First-principles data

compound & symmetry & system & functional & volume per atom [Å³ per atom] & experimental value \\
\hline
Sn2TiSe6 & No. 12 & - & rVV10 & 25.7 & - \\
GaAlCu3NiHf2 & No. 156 & pressurized to 5 GPa & GGA-PBEsol & 14.2 & - \\
Ga2Ti6N & No. 225 & - & r2SCAN meta-GGA & 14.8 & - \\
PaLa2K3Se6 & No. 12 & - & r2SCAN+rVV10 & 31.0 & - \\
Y3AuCu2 & P4/mmm & - & mBEEF & 21.6 & - \\
ZnPb3Te4 & No. 12 & - & GGA-PBEsol & 30.4 & - \\
PdPBr3 & No. 12 & - & r2SCAN+rVV10 & 29.8 & - \\
Na3IF2 & P-3m1 & - & r2SCAN meta-GGA & 18.5 & - \\
Ti2HfS6 & No. 162 & -0.5% (0001) biaxial strain & HSE06+D3(BJ) & 18.9 & - \\
TiRhS3 & No. 1 & - & r2SCAN+rVV10 & 16.8 & - \\
Au2CuMg3Y3 & No. 189 & - & r2SCAN meta-GGA & 22.2 & - \\
V4SrO9 & No. 85 & - & r2SCAN+U & 13.3 & volume = 13.19 Å³/atom (diffraction) \\
Ga4PtRhSr2 & No. 38 & - & r2SCAN meta-GGA & 21.5 & - \\
MoTcBr7 & P21/m & - & r2SCAN+rVV10 & 28.7 & - \\
YCs6Te4 & No. 186 & - & r2SCAN+rVV10 & 52.4 & - \\
Dy2Te4O11 & No. 15 & - & r2SCAN meta-GGA & 14.5 & volume = 14.40 Å³/atom (diffraction) \\
cobalt monoboride (CoB) & No. 63 & - & r2SCAN meta-GGA & 7.6 & CoB (Pnma): volume = 7.86 Å³/atom (diffraction) \\
HfNiP & P63/mmc & - & PET-OMat-S (machine-learned potential) & 14.5 & - \\
VCu2LiSe3S & No. 8 & - & DFT-LDA & 21.1 & - \\
TiSn2S4Se2 & Cm & - & HSE06+D3 & 23.6 & - \\
GaIn2P2Sb & No. 1 & - & GGA-PBEsol & 26.2 & - \\
AlIn4PSb4 & No. 160 & - & PET-OMat-S (machine-learned potential) & 33.1 & - \\
Hg2CdS3 & No. 36 & - & AM05 & 25.1 & - \\
μ-Co7Nb6 & No. 166 & - & r2SCAN meta-GGA & 13.9 & - \\